Calculated properties

Compound & Symmetry & System & Functional & Remark & Result & measured \\
\hline
rhombohedral RhPdO$_2$ & R$\bar{3}$m & - & r2SCAN & - & electrical resistivity along the a axis at 300 K 9.0 μΩ cm; electrical resistivity along the c axis at 300 K 2300 μΩ cm & resistivity = 10 μΩ cm (in the basal plane, 300 K, ion-beam-patterned bar) \\
rhombohedral Au$_3$Sb$_2$ & R$\bar{3}$m & - & r2SCAN & - & bulk elastic modulus 98 GPa & - \\
tetragonal Li$_8$N$_2$Te & I4$_1$md & - & GW (G0W0@r²SCAN) & - & computed electronic band gap 4.0 eV & - \\
orthorhombic palladium disulfide & - & for T = 300 K & r²SCAN+rVV10 & - & median mean free path Λ of thermal energy carriers 91 nm; median speed of heat-carrying phonons 3.3 km s⁻¹; median heat-carrier lifetime 29 ps & - \\
1:2 ordered perovskite barium calcium tantalate & - & n-type carriers & r²SCAN+SOC & - & thermoelectric power (TEP) at 900 K with doping of 1e+18 per cubic centimetre -725 μV K⁻¹; thermoelectric power (TEP) at 900 K with doping of 1e+19 per cubic centimetre -528 μV K⁻¹; thermoelectric power (TEP) at 900 K with doping of 1e+20 per cubic centimetre -336 μV K⁻¹; thermoelectric power (TEP) at 900 K with doping of 1e+21 per cubic centimetre -163 μV K⁻¹ & - \\
hexagonal GaRhPu & P$\bar{6}$2m & - & HSE06 & not the ground state & atomic volume 20 Å3/atom & - \\
monoclinic Bi$_2$GeO$_5$ & C2/c & n-type carriers & r²SCAN+SOC & - & thermoelectric power (TEP) at 900 K with doping of 1e+18 per cubic centimetre -683 μV K⁻¹; thermoelectric power (TEP) at 900 K with doping of 1e+19 per cubic centimetre -484 μV K⁻¹; thermoelectric power (TEP) at 900 K with doping of 1e+20 per cubic centimetre -287 μV K⁻¹; thermoelectric power (TEP) at 900 K with doping of 1e+21 per cubic centimetre -97 μV K⁻¹ & - \\
C14H12BrClN2O4 & P21 & - & r²SCAN+rVV10 & - & computed electronic band gap 3.0 eV & - \\
monoclinic Ag$_2$Sb$_3$S$_6$ & C2/m & - & r2SCAN & - & computed E$_g$ (with SOC) 0.00 eV & - \\
rhombohedral TiMnCl$_6$ & R$\bar{3}$ & +1.12% shear deformation between [11$\bar{2}$0] and [0001] & DD-RSH-CAM & - & net magnetization 0.6 μB/atom & - \\
AgZnGaTe3 & Cm & holes & r²SCAN+SOC & The undoped crystal's own electrons and holes change the coefficient by 10 μV/K or more up to 10¹⁸ per cm³ at 600 K and up to 10¹⁹ at 900 K, and the second set's often at heavier doping and lower temperature too. Those values, of which some even have their sign reversed, hang on the gap, and on giving electrons and holes the same relaxation time. r2SCAN usually makes a gap too narrow. HSE06 gives these bands a gap of 0.83 eV & thermoelectric power (TEP) at 900 K with doping of 1e+18 per cubic centimetre -67 μV K⁻¹; thermoelectric power (TEP) at 900 K with doping of 1e+19 per cubic centimetre 303 μV K⁻¹; thermoelectric power (TEP) at 900 K with doping of 1e+20 per cubic centimetre 230 μV K⁻¹; thermoelectric power (TEP) at 900 K with doping of 1e+21 per cubic centimetre 73 μV K⁻¹ & - \\
cubic rubidium calcium hydride & Pm$\bar{3}$m & n-type carriers & HSE06+SOC & - & thermoelectric power (TEP) at 600 K with doping of 1e+18 per cubic centimetre -588 μV K⁻¹; thermoelectric power (TEP) at 600 K with doping of 1e+19 per cubic centimetre -391 μV K⁻¹; thermoelectric power (TEP) at 600 K with doping of 1e+20 per cubic centimetre -201 μV K⁻¹; thermoelectric power (TEP) at 600 K with doping of 1e+21 per cubic centimetre -64 μV K⁻¹ & - \\
triclinic ordered AgIn$_{0.5}$Ga$_{0.5}$Br$_2$I$_2$ & P1 & - & r2SCAN & - & atomic volume 39 Å3/atom & - \\
Pt3TeS4Se & - & sheet & PBEsol & doubtful & electron affinity χ 4.0 eV & - \\
cubic Y$_4$C$_3$ & I$\bar{4}$3d & - & HSE06+SOC & - & ratio of electrical conductivity to relaxation time at 600 K without doping 0.00011 ×10¹⁸ per Ω m s; ratio of electrical conductivity to relaxation time at 900 K without doping 0.0079 ×10¹⁸ per Ω m s & - \\
hexagonal neodymium(III) phosphate & P6$_2$22 & for T = 300 K & r2SCAN & - & κ$_{ph}$ 4.6 W/(m·K); phonon thermal conductivity of the isotopically pure crystal 4.7 W/(m·K); κ$_L$ at 100 nm grain size 3.3 W/(m·K); lattice heat diffusivity 2.6 mm²/s; constant-volume volumetric heat capacity ρc_v 1.80 MJ/(m³ K); heat-capacity-weighted anharmonic linewidth-to-frequency ratio in percent 1.6 & NdPO4 (P21/c): thermal conductivity = 3.05 W/(m K) (polycrystal, 298 K, from thermal diffusivity) \\
orthorhombic WSeF$_2$ & Pnnm & - & r²SCAN+U+rVV10 & - & atomic volume 17 Å3/atom & - \\
monoclinic Nb$_2$Se$_3$ & P2$_1$/m & - & HSE06 & - & computed electronic band gap 0.0 eV & band gap = 0 eV (a metal, no gap) \\
KNa₂PSe₄ & P-42₁c & - & r²SCAN+rVV10 & - & hull distance 0.0 meV atom⁻¹; atomisation energy per atom 3.15 eV atom⁻¹; theoretical density 3.50 g/cm^3 & - \\
Fm-3m CsF(100) on Fm-3m PbS(100) & - & - & r²SCAN+rVV10 with HSE06 band edges & - & ΔE$_v$ (film relative to the substrate) -3.99 eV; ΔE$_c$ (film relative to the substrate) 2.91 eV & - \\
triclinic Ba$_2$B$_{10}$O$_{17}$ & P$\bar{1}$ & geometry optimized with r2SCAN & G0W0@HSE06 & - & computed electronic band gap 9.5 eV & - \\
orthorhombic iridium monosilicide & - & - & r2SCAN & - & EFG tensor eigenvalue V$_{zz}$ for Si -3.33 ×10²¹ V/m² & - \\
rhombohedral PdZnSr$_3$O$_6$ & R$\bar{3}$c & V$_\text{Pd}$ defect & r²SCAN with HSE06 band edges & further charges may be stable & unpaired-electron count n$_{unp}$ at a net charge of +1 1; unpaired-electron count n$_{unp}$ at a net charge of 0 0.00; unpaired-electron count n$_{unp}$ at a net charge of -2 0.00; unpaired-electron count n$_{unp}$ at a net charge of -4 0.00 & - \\
orthorhombic CoZrGe(001) & Pnma & d$_{slab}$ = 3.6 Å & LDA & doubtful: it includes the strain energy of another functional's geometry & surface energy 2.5 J/m^2 & - \\
monoclinic Zn$_3$Co$_2$Hf$_2$ & C2/m & - & r2SCAN & - & g(E$_F$) 0.50 per eV per atom & - \\
triclinic Al$_4$Zn$_4$Ag$_3$ & P$\bar{1}$ & - & r2SCAN & - & average Bader volume of Ag 19.9 Å^3; average Bader volume of Zn 15.5 Å^3; average Bader volume of Al 12.9 Å^3 & - \\
trigonal ordered W$_{0.75}$Mo$_{0.25}$S$_{1.75}$Te$_{0.25}$ & P3m1 & - & r²SCAN+D3(BJ) & - & electron effective mass 0.43 mₑ & - \\
triclinic C$_8$H$_8$Cu$_3$Na$_2$O$_{16}$ & P$\bar{1}$ & - & r²SCAN+rVV10 & - & elastic modulus c$_{11}$ 36.6 GPa; elastic modulus c$_{12}$ 10.7 GPa; elastic modulus c$_{13}$ 14.7 GPa; elastic modulus c$_{22}$ 23.9 GPa; elastic modulus c$_{23}$ 18.5 GPa; elastic modulus c$_{33}$ 45.5 GPa & - \\
β-niobium(V) oxynitride & - & hole carriers & r²SCAN+SOC & - & thermoelectric power (TEP) at 900 K with doping of 1e+18 per cubic centimetre 809 μV K⁻¹; thermoelectric power (TEP) at 900 K with doping of 1e+19 per cubic centimetre 611 μV K⁻¹; thermoelectric power (TEP) at 900 K with doping of 1e+20 per cubic centimetre 414 μV K⁻¹; thermoelectric power (TEP) at 900 K with doping of 1e+21 per cubic centimetre 227 μV K⁻¹ & - \\
tetragonal Ga$_2$PdIr & P4/mmm & - & r2SCAN & - & lightness in the CIE L*a*b* color space 76; colour parameter a* -2; b* 6; C* value in CIELAB color space 6 & - \\
tetragonal Al$_8$Cr$_4$La & I4/mmm & - & r2SCAN & - & formation energy per atom -0.3 eV atom⁻¹ & - \\
orthorhombic Ag$_4$Mg$_4$Y$_3$ & Immm & - & r2SCAN & - & computed electronic band gap 0.0 eV & - \\